Crystal, Symmetry, Case, Functional, Volume [Å³/atom], measured
PtTaS₂Te₂, No. 10, -, r²SCAN+rVV10, 24, -
ZnAg₂GeSe₂S₂, No. 5, -, r²SCAN+rVV10, 23, -
KNaScF5, C2/c, -, r2SCAN, 16, -
MgCa₄O₅, No. 12, -, r²SCAN+U, 13, -
CsTlMg2Sb2, P-3m1, -, PBEsol, 33, -
ThCaGe₃O₉, No. 148, -, r2SCAN, 12, -
AuAsS, No. 4, without spin polarization, HSE06+D3, 21, -
ZnGaInO₄, No. 160, -, r2SCAN, 12, -
Te₂O₅, No. 33, -, HSE06, 14, Te2O5 (P21): volume = 13.85 Å³/atom (diffraction)
Os₂DySi₂, No. 139, -, r2SCAN, 17, -
HfGeO₄, No. 141, -, HSE06, 12, HfGeO4 (I41/a): volume = 10.34 Å³/atom (diffraction)
TaZrSTe₃, No. 156, -, rev-vdW-DF2, 26, -
anti-NiAs-type NbN, -, -, mBEEF, 10, volume = 10.55 Å³/atom (diffraction)
Zr4CuGe, P4/mcc, -, r2SCAN, 20, -
Sn₂SrRb₂S₄, No. 12, -, r²SCAN+rVV10, 30, -
SnSi₈C, No. 160, -, GFN1-xTB (tight binding), 21, -